Rb2USe3 (C2/m, monoclinic) was studied in r²SCAN+rVV10, where its U spin moment magnitude (with SOC) equals 1.92 μB.

Within r²SCAN, the (110) surface of Rb2TeO2F4 (C2/m) (10.4 Å film) is found to have a theoretical smallest valence-to-conduction band gap at the same k-point of 3.987 eV.

Within r²SCAN, Mg3Rh4Ge (P4/mmm, tetragonal) is found to have an absorptive part of the interband relative permittivity at 3 eV of 10 and an absorptive part of the interband relative permittivity at 5 eV of 7.2.

gallium indium tin oxide glass (Ga0.47In0.29Sn0.24O1.62) was studied in r²SCAN+rVV10 (remark: a learned potential made the glass), where its harmonic phonon specific heat at 500 K equals 0.484 J/g·K and its harmonic phonon specific heat at 600 K equals 0.500 J/g·K.

Within HSE06, Ca2Sn3O8 (C2/m, monoclinic) is found to have a theoretical VBM–CBM gap of 4.16 eV.

EuLuGe4N7 (P6_3mc, hexagonal) was studied in r²SCAN, where its net spin moment equals 0.54 μB/atom.

The (001) face of ErWC2 (Pnma, orthorhombic) was studied in r²SCAN, where its surface energy per unit area equals 2.06 J/m².

Pd2CuZn3 (P4/mmm, tetragonal) was studied in r²SCAN, where its intraband plasma frequency equals 7.05 eV, its √⟨v_F²⟩ equals 9.97 ×10⁵ m/s, its resistivity–mean free path product (ρλ) equals 10.4 ×10⁻¹⁶ Ω m², its ħω_p,min equals 6.87 eV, its highest plasma frequency ω_p in any direction equals 7.39 eV and its ρ × λ (best axis) equals 10.1 ×10⁻¹⁶ Ω m².

FeAsP (P2_12_12_1, orthorhombic) was studied in r²SCAN, where its density equals 6.51 g/cm^3 and its energy of cohesion equals 3.90 eV atom⁻¹.

K3AuGe4 (Pmmn) was studied in r²SCAN + SOC (remark: The undoped crystal's own electrons and holes change the coefficient by 10 μV/K or more up to 10¹⁸ per cm³ at 900 K, and the second set's often at heavier doping and lower temperature too. Those values hang on the gap, and on giving electrons and holes the same relaxation time. r2SCAN usually makes a gap too narrow. HSE06 gives these bands a gap of 1.13 eV), where its intrinsic Seebeck coefficient along the a axis at 600 K equals -475 uV/K, its intrinsic Seebeck coefficient along the a axis at 900 K equals -322 uV/K, its S_b (undoped, 600 K) equals -869 uV/K, its S_b (undoped, 900 K) equals -622 uV/K, its S_c (undoped, 600 K) equals 328 uV/K and its S_c (undoped, 900 K) equals 252 uV/K.

Within r²SCAN, CuAl5S8 (F-43m, cubic) (remark: signs depend on the cell's orientation) is found to have a second-order NLO tensor element d14 of 5.96 pm/V.

Within SCAN, SrPt4Ag (F-43m, cubic) (remark: doubtful: it includes the strain energy of another functional's geometry) is found to have a formation energy of -0.58 eV atom⁻¹.

C18H15Cl2N3O2 (P-1, triclinic) was studied in HSE06, where its theoretical VBM–CBM gap equals 4.11 eV.

Within r²SCAN, Ni2ZrAl (Fm-3m) is found to have a Ni 3d contribution to N(E_F) in states per eV per Ni atom of 0.82, a Zr 4d contribution to N(E_F) in states per eV per Zr atom of 0.85 and an Al 3p contribution to N(E_F) in states per eV per Al atom of 0.42.

Within r²SCAN+U shifted to the HSE06 gap, NiFeSnO4 (Imma, orthorhombic) is found to have a theoretical absorption onset relative to the band gap of 1.60 eV, a threshold energy for direct absorption of 10 per micrometer of 4.52 eV, an optical absorption coefficient for vertical transitions at a wavelength of 589 nm of 0.013 per μm and a limiting efficiency of a 0.5-micrometre-thick solar cell based on the direct absorption spectrum of 1.9 %.

Fe(BF4)2 (C2/m) was studied in r²SCAN+U+rVV10, where its electric field gradient (EFG) V_zz at iron nuclei equals 17.4 ×10²¹ V/m², its asymmetry parameter of the electric field gradient at Fe equals 0.17, its electric field gradient (EFG) V_zz at boron nuclei equals -0.78 ×10²¹ V/m², its asymmetry parameter of the electric field gradient at B equals 0.36, its absolute value of the nuclear quadrupole coupling constant of boron equals 0.769 MHz and its highest ν_NQR(B) equals 0.393 MHz.

Within HSE06, a Zr-on-Ca antisite defect in orthorhombic calcium zirconium oxide (remark: further charges may be stable) is found to have an ε(2+/1+) − E_v of 5.24 eV, an E_c − ε(2+/1+) of 0.43 eV, an ε(1+/0) − E_v of 5.33 eV and an E_c − ε(1+/0) of 0.33 eV.

Within GW (G0W0@r²SCAN), SrTiO3 (STO) (Imma, orthorhombic) is found to have a theoretical minimum direct band gap of 3.66 eV, a Z_VBM of 0.74, a QP renormalization factor Z_CBM of 0.75, a theoretical electronic band gap E_g with SOC included of 3.65 eV and a theoretical smallest direct gap including spin–orbit coupling (SOC) of 3.65 eV. In experiments on SrTiO3 (Pm-3m), the band gap is 3.2 eV (298 K). In experiments on SrTiO3 (perovskite, Pm-3m), the smallest direct gap is 3.75 eV (ellipsometry).

ordered Ta1.5Nb2.5Pt (Amm2, orthorhombic) (+1.2% shear deformation between [010] and [100]) was studied in PET-MAD-S 1.6 (machine-learned potential), where its wavenumber of the lowest-lying optical phonon at the Brillouin zone centre (negative if imaginary) equals 28.42 cm⁻¹.

CsLiGa2S4 (I-4, tetragonal) was studied in GAM (remark: doubtful), where its hole effective mass m_h* harmonically averaged over directions equals 1.929 mₑ.

Pmn2_1 TaIrTe4(001) with a Fm-3m CoSi2(111) overlayer was studied in r²SCAN+rVV10, where its work per unit area to separate the interface into two free surfaces equals 0.51 J/m², its smallest cross-interface atomic separation equals 2.75 angstrom and its CPD equals 0.68 eV.

Within r²SCAN+rVV10, SrCa3N (P2_1/c, monoclinic) is found to have an absolute value of the nuclear quadrupole coupling constant of nitrogen of 0.952 MHz and a highest ν_NQR(N) of 0.927 MHz.

ordered Cd0.25Zn0.75Se (Amm2, orthorhombic) was studied in PBEsol, where its wavenumber of the lowest-lying optical phonon at the Brillouin zone centre (negative if imaginary) equals 16.95 cm⁻¹, its lattice thermal conductivity at 300 K, averaged over x, y and z equals 3.266 W m⁻¹ K⁻¹ and its average κ_L at 300 K (isotopically pure) equals 3.316 W m⁻¹ K⁻¹.

Within r²SCAN+rVV10, Cr2Se9 (C2/c, monoclinic) is found to have an electron effective mass m* of 3.40 mₑ.